Simulation summary

crystal, space group, case, expt., method, remark, result
C3H6N6O5, P21/c, at 1.5 GPa, "C3H6N6O5 (P21/c): a = 10.165, b = 7.812, c = 9.959 Å (173 K, X-ray diffraction, on the paper's own axes)", r²SCAN+D3(BJ), doubtful: two programs disagree under rVV10, b 7.458 angstrom
GeTe, Cmcm, -, -, r²SCAN+rVV10, doubtful: two programs disagree under rev-vdW-DF2, b 14.73 angstrom
CoNi3Si4, Pmc21, -4.5% biaxial strain in the (001) plane, -, DFT-r2SCAN, -, b 5.405 angstrom; mass per unit volume 6.418 g cm⁻³; mean NN distance 2.238 angstrom; minimum distance from Ni to its nearest neighbors 2.248 angstrom; (001) out-of-plane strain 4.490 %